r²SCAN+rVV10 gives trigonal CsNaCeCl<sub>6</sub> in P-31c a hull distance of 44 meV atom⁻¹, a cohesive energy of 3.86 eV atom⁻¹ and a density of 2.63 g cm⁻³.
r2SCAN gives tetragonal TiVGe in I4/mmm a shortest V–V bond length of 2.54 Å and a minimum titanium–germanium bond distance d<sub>min</sub> of 2.61 Å.
r²SCAN with HSE06 band edges gives an O vacancy in tetragonal SrTiO<sub>3</sub> in P4mm (1b site (0.5, 0.5, 0.02)) (remark: further charges may be stable; By its imaginary polar vibration the perfect crystal would distort at 0 K, and these numbers are for the undistorted form) a (+2/+1) double donor level above the valence band of 3.35 eV, a (+2/+1) double donor level below the conduction band of 0.00 eV, a (+1/0) donor level above the valence band of 3.36 eV and a donor ionization energy (+1/0) of 0.00 eV.
In the lab, GaTe (C2/m) shows a highest zone-centre phonon of 284 cm⁻¹ (Raman scattering). r2SCAN gives monoclinic GaTe in C2/m (remark: without LO-TO splitting) a maximum zone-center phonon frequency (no LO-TO splitting) of 283 cm⁻¹.
HSE06 gives hexagonal BaPt<sub>2</sub>Cu<sub>3</sub> in P6/mmm a calculated band-gap energy of 0.00 eV.
r²SCAN+rVV10 with HSE06 band edges predicts that Nb on Ti's site in Ba3TiS5 in I4/mcm (in the growth that favours it most) (remark: further charges may be stable) has a defect formation energy at the valence band maximum (q = +1) of -0.82 eV, a defect formation energy at the valence band maximum (q = 0) of 0.73 eV and a defect formation energy at the valence band maximum (q = -1) of 3.15 eV.
HSE06 predicts that a N atom occupying an As lattice site (site 6 of 6) in monoclinic ordered In<sub>0.5</sub>Ga<sub>0.5</sub>P<sub>0.25</sub>As<sub>0.75</sub> in Pm (on 1 of 12 sublattice sites) (remark: doubtful: it includes the strain energy of another functional's geometry) has a substitution energy of 2.06 eV.
r²SCAN+rVV10 with HSE06 band edges gives the cubic GaSb(110)/post-perovskite CaPtO<sub>3</sub>(110) interface a valence band offset of the film with respect to the substrate of 0.99 eV and a conduction band offset of the film with respect to the substrate of -1.51 eV.